When cubic Sr3WO6 (No. 225) (pressure: 3 GPa) is calculated with r2SCAN, the lattice constant a is 8.453 Å, the density ρ is 5.968 g cm⁻³, the mean nearest-neighbour (NN) spacing is 2.168 Å and the average distance from the Sr site to its first coordination shell is 2.860 Å. In experiments on FeS2 (Pa-3), a = 5.42 Å (C2 (pyrite type), diffraction). When pyrite FeS2 (No. 205) is calculated with vdW-DF-cx, the lattice constant a is 5.354 Å. When Cd6S2Se3Te (Cm) (+1.6% biaxial strain in the (001) plane) is calculated with HSE06, the lattice constant a is 16.27 Å, the length of lattice vector b is 4.404 Å, the c is 10.13 Å, the density ρ is 5.239 g cm⁻³, the mean nearest-neighbour (NN) spacing is 2.622 Å and the smallest first-neighbour distance of selenium is 2.629 Å. We ran r2SCAN+rVV10 on Mg substituting for Hf (MgHf) in monoclinic HfSe3 (No. 11) (6.25% Mg doping) and found that its lattice constant a is 5.408 Å, its length of lattice vector b is 3.717 Å, its c is 9.515 Å and its volume change per atom is 0.345 %. We ran r2SCAN on In2GaAsSb2 (Imm2) and found that its lattice constant a is 4.416 Å, its length of lattice vector b is 13.33 Å, its c is 6.262 Å, its density ρ is 5.567 g cm⁻³ and its mean nearest-neighbour (NN) spacing is 2.622 Å. In the lab, Lu2O3 (Ia-3) shows a density of 9.43 g/cm³. We ran r2SCAN on orthorhombic Lu2O3 (No. 63) and found that its lattice constant a is 3.173 Å, its length of lattice vector b is 10.49 Å, its c is 7.593 Å, its density ρ is 10.46 g cm⁻³, its mean nearest-neighbour (NN) spacing is 2.205 Å and its smallest first-neighbour distance of lutetium is 2.179 Å. As measured, SiO2 (P41212) has a = 4.972, c = 6.922 Å (single crystal, 295 K, single-crystal X-ray diffraction) and a density of 2.26 g/cm³ (cristobalite, X-ray density, phase in fly ash sintered at 1200 C, X-ray diffraction). When α-cristobalite SiO2 (No. 92) is calculated with PBEsol, the lattice constant a is 5.047 Å, the c is 7.037 Å, the density ρ is 2.226 g cm⁻³, the mean nearest-neighbour (NN) spacing is 1.620 Å and the shortest Si–X distance (X any atom) is 1.620 Å. We ran rev-vdW-DF2 on triclinic ordered Hf0.75Zr0.25S0.75Se1.25 (No. 1) and found that its lattice constant a is 3.704 Å, its length of lattice vector b is 6.413 Å and its c is 12.64 Å. Measurements on TiS3 (P21/m) find a = 4.968, b = 3.401, c = 8.81 Å (295 K, powder X-ray diffraction, on the paper's own axes). When monoclinic TiS3 (No. 11) is calculated with LDA, the lattice constant a is 4.838 Å, the length of lattice vector b is 3.333 Å, the c is 8.598 Å and the crystallographic angle β is 97.23 °. We ran PBEsol on orthorhombic NbZr2C (No. 63) (+1% (010) biaxial strain) and found that its lattice constant a is 3.168 Å, its length of lattice vector b is 10.83 Å, its c is 7.652 Å, its density ρ is 7.269 g cm⁻³, its mean nearest-neighbour (NN) spacing is 2.350 Å and its smallest first-neighbour distance of carbon is 2.202 Å. Experiment gives La2CuO4 (distorted K2NiF4 type, Cmce) a = 3.807, c = 13.17 Å (pseudo-tetragonal cell, on the paper's own axes). Experiment gives unstrained La2CuO4 (Cmce) a density of 7.03 g/cm³ (single crystal, annealed in N2). When low-temperature orthorhombic La2CuO4 (uniaxial strain ∥ [010]: +1.5%) is calculated with r2SCAN, the lattice constant a is 5.293 Å, the length of lattice vector b is 13.32 Å, the c is 5.438 Å, the density ρ is 7.023 g cm⁻³, the mean nearest-neighbour (NN) spacing is 2.159 Å and the smallest first-neighbour distance of oxygen is 1.902 Å. We ran r2SCAN on tetragonal Fe3RhCo2 (No. 123) and found that its lattice constant a is 2.888 Å and its c is 8.699 Å. Measurements on Sc2Te3 (Fddd) find a = 8.222, b = 11.629, c = 24.608 Å (298 K, diffraction, on the paper's own axes). Measurements on unstrained Sc2Te3 (hexagonal) find a density of 5.29 g/cm³ (298 K). We ran HSE06 on Sc2Te3 (Fddd) (+0.5% biaxial strain in the (100) plane) and found that its lattice constant a is 8.277 Å, its length of lattice vector b is 11.77 Å, its c is 24.90 Å, its density ρ is 5.176 g cm⁻³, its mean nearest-neighbour (NN) spacing is 2.904 Å and its smallest first-neighbour distance of tellurium is 2.900 Å. When monoclinic BaGd2Se3 (No. 12) (+1.6% (100) biaxial strain) is calculated with PBEsol, the lattice constant a is 7.162 Å, the length of lattice vector b is 4.252 Å, the c is 10.77 Å, the density ρ is 6.976 g cm⁻³, the mean nearest-neighbour (NN) spacing is 2.958 Å and the smallest first-neighbour distance of barium is 3.212 Å. In experiments on NbAu2 (P6/mmm) at ambient pressure, a = 4.61, c = 2.72 Å (diffraction). When hexagonal NbAu2 (No. 191) (pressure: 12 GPa) is calculated with r2SCAN, the lattice constant a is 4.577 Å, the c is 2.698 Å, the density ρ is 16.52 g cm⁻³ and the mean nearest-neighbour (NN) spacing is 2.661 Å. We ran HSE06 on Te substituting for S (TeS) (site 3 of 3) in orthorhombic Cu2SiS3 (No. 43) (1/12 substitution) and found that its lattice constant a is 7.564 Å, its length of lattice vector b is 22.68 Å, its c is 10.37 Å, its ⟨d⟩ from the doped site to its 4 NNs is 2.554 Å and its volume change per atom is 3.907 %. We ran PBEsol on triclinic Zn4Sn4PNAs6 (No. 1) and found that its lattice constant a is 6.918 Å, its length of lattice vector b is 6.955 Å, its c is 8.058 Å, its density ρ is 5.577 g cm⁻³ and its mean nearest-neighbour (NN) spacing is 2.316 Å. When orthorhombic SrSmNi2O5 (No. 51) is calculated with PBE+U, the lattice constant a is 7.766 Å, the length of lattice vector b is 3.883 Å and the c is 7.607 Å. We ran r2SCAN on tetragonal ordered AlP0.5Sb0.5 (No. 115) (-1% (110) biaxial strain) and found that its lattice constant a is 4.110 Å, its c is 5.780 Å, its density ρ is 3.515 g cm⁻³, its mean nearest-neighbour (NN) spacing is 2.468 Å, its smallest first-neighbour distance of phosphorus is 2.421 Å and its distance from P to its farthest first-shell neighbor is 2.421 Å. When O substituting for Cl (OCl) in monoclinic PbN3Cl (No. 11) (1/6 substitution) is calculated with r2SCAN, the lattice constant a is 5.453 Å, the length of lattice vector b is 4.174 Å, the c is 7.686 Å, the ⟨d⟩ from the doped site to its 16 NNs is 3.249 Å and the volume change per atom is 0.691 %. When trigonal CsInMo2O8 (No. 164) (uniaxial strain ∥ [11-20]: -1.2%) is calculated with HSE06, the lattice constant a is 5.883 Å, the c is 8.329 Å, the density ρ is 3.808 g cm⁻³, the mean nearest-neighbour (NN) spacing is 1.907 Å, the smallest first-neighbour distance of cesium is 3.313 Å and the distance from Cs to its farthest first-shell neighbor is 3.475 Å. We ran PBEsol on Ga substituting for Si (GaSi) (site 2 of 2) in tetragonal CaZrMn4Si4 (No. 123) (1/16 substitution) and found that its lattice constant a is 3.781 Å, its c is 10.35 Å, its ⟨d⟩ from the doped site to its 5 NNs is 2.442 Å and its volume change per atom is 0.616 %. We ran r2SCAN on Hf4Ru3Zn (P4/mmm) (at 2 GPa) and found that its lattice constant a is 3.225 Å, its c is 12.99 Å, its density ρ is 13.31 g cm⁻³, its mean nearest-neighbour (NN) spacing is 2.789 Å, its smallest first-neighbour distance of ruthenium is 2.780 Å and its distance from Ru to its farthest first-shell neighbor is 2.801 Å. When tetragonal TaPd6Bi (No. 123) is calculated with r2SCAN, the lattice constant a is 4.003 Å and the c is 8.150 Å.